Simulation summary

With a Pourbaix diagram (r2SCAN, with tabulated energies of ions and oxides), we obtain for BaLaAl4 (P6/mmm) (pH: 7) a thermodynamic driving force for aqueous decomposition at pH 7 and a potential of 0 V of 4.57 eV/atom and a fraction of non-O, non-H atoms dissolved or released as gas at pH 7 and 0 V of 33 %.